Calculated properties

VCaSi2O6 in #15 (at T = 600 K) was studied in r2SCAN+U, where its κL ∥ a (within one 100 nm grain) equals 3.1 W/m-K, its intragrain lattice thermal conductivity along b for a grain size of 100 nm equals 2.7 W/m-K and its intragranular κ_lat along the c axis (grain size 100 nm) equals 5.2 W/m-K.
Within DD-r2SCANH, Y substituting for Lu (YLu) in MoLu2O6 in #121 (1 out of 8) is found to have a computed largest eigenvalue gap in the neighborhood of the Fermi level of 6.069 eV and a computed gap between the highest occupied and lowest unoccupied levels of 6.069 eV.
In3Ir5 in #65 was studied in DFT-r2SCAN, where its modulus of rigidity (G) equals 86.4 GPa, its E equals 230 GPa, its Poisson's ratio equals 0.33, its mass density equals 16.8 g/cm^3, its modulus of hydrostatic compression equals 228 GPa and its elastic anisotropy index Aᵁ equals 0.66.
UNi2Cs2S4 in #12 was studied in DFT-r2SCAN, where its computed Eg (insulating spin channel) equals 1.44 eV.
La on amorphous HfO2 was studied in DFT-r2SCAN (remark: a learned potential made the glass), where its metal work function after separation from the dielectric equals 2.75 eV.
amorphous Zr59Ta41 oxide was studied in r2SCAN+rVV10 (remark: a learned potential made the glass), where its ρ equals 6.640 g/cm^3, its E equals 124.235 GPa, its average coordination number of the cations equals 6.313, its mean bond length ⟨d⟩ equals 2.080 Å and its E_form equals -3.386 eV/atom.
C substituting for P (CP) in ZnNaP in #129 was studied in r2SCAN with HSE06 band edges, where its (0/-) level relative to the valence band maximum equals 0.41 eV and its (0/-) level's depth below the conduction band minimum equals 1.36 eV.
Pu2CeNa3Se6 in #12 was studied in r2SCAN+rVV10, where its conduction-band effective mass equals 24.00 m_e.
Within DFT-r2SCAN, AuNb3Ta4 in #47 is found to have an Im ε_inter at ħω = 3 eV of 15 and an Im ε_inter at ħω = 5 eV of 16.
Rb3GdI6 in C2 was studied in r2SCAN+rVV10 shifted to the HSE06 gap, where its refractive index n (λ → ∞) equals 1.71, its ion-clamped dielectric constant equals 2.92, its refractive index at 589 nm equals 1.74, its zero-frequency electronic birefringence Δn(0) equals 0.008, its birefringence at 589 nm equals 0.009 and its constringence equals 29.
Within DFT-HSE06, Ge on Y's site next to interstitial H in cubic Y2O3 in Ia-3 is found to have a total magnetisation (charge state +2) of 0 Bohr magnetons, a total magnetisation (charge state 0) of 0 Bohr magnetons and a total magnetisation (charge state -2) of 0 Bohr magnetons.
FeSeO4 in #31 was studied in r2SCAN+U, where its modulus of rigidity (G) equals 37.0 GPa, its E equals 95.6 GPa, its Poisson's ratio equals 0.29, its mass density equals 4.51 g/cm^3, its modulus of hydrostatic compression equals 77.0 GPa and its elastic anisotropy index Aᵁ equals 0.20.
MgMnMo2O8 in P2 (1 + 1 superlattice) was studied in SCAN+rVV10, where its directionally averaged hole effective mass (harmonic mean) equals 1.336 m_e and its largest on-site spin moment equals 4.350 Bohr magnetons.
Within r2SCAN+rVV10, C12H14F3NO4SSn in #2 is found to have an occupation n_3p per S atom of 1.4, a band center ε_3p − E_VBM of occupied S states of -7.55 eV, an occupation n_2p per F atom of 5.1 and a band center ε_2p − E_VBM of occupied F states of -7.22 eV.
IrRh5RuV in #71 was studied in DFT-r2SCAN, where its mass density equals 13.07 g/cm^3, its E_hull (compound itself excluded from the hull) equals 40 meV/atom, its crystal binding energy relative to isolated atoms equals 5.86 eV/atom and its density of states at the Fermi level equals 0.89 per eV per atom.
GaMn2Li2Te5 in #5 was studied in DFT-r2SCAN, where its net magnetic moment μ equals 0.9 μB per atom.
Within DFT-r2SCAN, BaSrAuZn in Amm2 is found to have a Bader volume averaged over Ba sites of 32.9 Å3, a Bader volume averaged over Sr sites of 24.3 Å3, a Bader volume averaged over Au sites of 41.3 Å3 and a Bader volume averaged over Zn sites of 31.9 Å3.
beta-Li3N in #194 was studied in DFT-PBEsol, where its lowest zone-center optical phonon frequency (negative if imaginary) equals 234.1 1/cm.
Mo3NaS3 in #176 was studied in DFT-r2SCAN, where its Mo-4d N(EF) per eV per Mo atom equals 0.016 and its S-3p N(EF) per eV per S atom equals 0.002.
Within DFT-r2SCAN, ZrSe in #194 is found to have a mean Bader charge on zirconium atoms of 1.44 e and a mean Bader charge on selenium atoms of -1.44 e.
Within r2SCAN and r2SCAN+rVV10, B2S3 in #14 is found to have an ion-clamped dielectric constant of 4.45, an ionic dielectric constant of 0.73, a n of 2.11, a Δn of 0.655, a normal-incidence reflectivity from ε∞ of 0.127 and an αe of 12.6 Å³ per formula unit.
CdRaF4 in #36 was studied in DFT-r2SCAN, where its average volume per atom equals 18 Å³ per atom.
Within MACE-MPA-0+D3(BJ) (machine-learned potential), YTaO4 in P4/nbm is found to have an average volume per atom of 12 Å³ per atom. Experiment gives YTaO4 (P2/c) a volume of 12.22 Å³/atom (diffraction).
Within GAM, GeSiO4 in Cmmm is found to have an average volume per atom of 9 Å³ per atom.
Zn2LaCsCl8 in #148 was studied in r2SCAN+rVV10, where its Bader volume averaged over Cs sites equals 37.4 Å3, its Bader volume averaged over La sites equals 20.9 Å3, its Bader volume averaged over Zn sites equals 12.6 Å3 and its Bader volume averaged over Cl sites equals 31.8 Å3.
Within DFT-PBEsol, Zn3MgSeTe3 in #160 is found to have a lowest zone-center optical phonon frequency (negative if imaginary) of 31.14 1/cm, a direction-averaged optical dielectric constant of 7.790 and a n_avg (long-wavelength limit, mean over directions) of 2.791.
Within DFT-HSE06, Cu2CaSrAs2 in #164 is found to have a computed smallest direct gap of 1.022 eV.
bromellite (BeO) was studied in rVV10, where its shear modulus (isotropic average) equals 155 GPa, its E_iso equals 374 GPa, its Poisson's ratio of a randomly oriented polycrystal equals 0.203, its single-crystal elastic constant C11 equals 432 GPa, its single-crystal elastic constant C12 equals 116 GPa and its single-crystal elastic constant C13 equals 81.2 GPa. As measured, it has a shear modulus of 159 GPa (298 K, polycrystal average from single-crystal values), a Young's modulus of 345 GPa, a Poisson's ratio of 0.201 (isotropic average of measured elastic constants), a C11 of 460.6 GPa (wurtzite, single crystal, 298 K, adiabatic), a C12 of 126.5 GPa (bromellite, single crystal) and a C13 of 88.5 GPa (wurtzite, 298 K, ultrasonic).
alpha-SnS in #62 was studied in DFT-r2SCAN, where its heat of formation equals -0.5 eV/atom. As measured, SnS (Pnma) has a formation enthalpy of -100 kJ/mol (298 K).
Within DFT-r2SCAN, Ba2PdPt4Sb3 in P-4m2 is found to have a Ba-5d N(EF) per eV per Ba atom of 0.38, a Pd-4d N(EF) per eV per Pd atom of 0.66, a Pt-5d N(EF) per eV per Pt atom of 0.40, a Sb-5s N(EF) per eV per Sb atom of 0.046 and a Sb-5p N(EF) per eV per Sb atom of 0.48.
Within DFT-r2SCAN, Ca3MgPt3 in Cmcm is found to have a worst-axis ρ0λ of 24.8 ×10⁻¹⁶ Ω m².
Within optB88-vdW, BeLiNaS2 in #46 (remark: doubtful) is found to have a conduction-band effective mass of 0.81 m_e.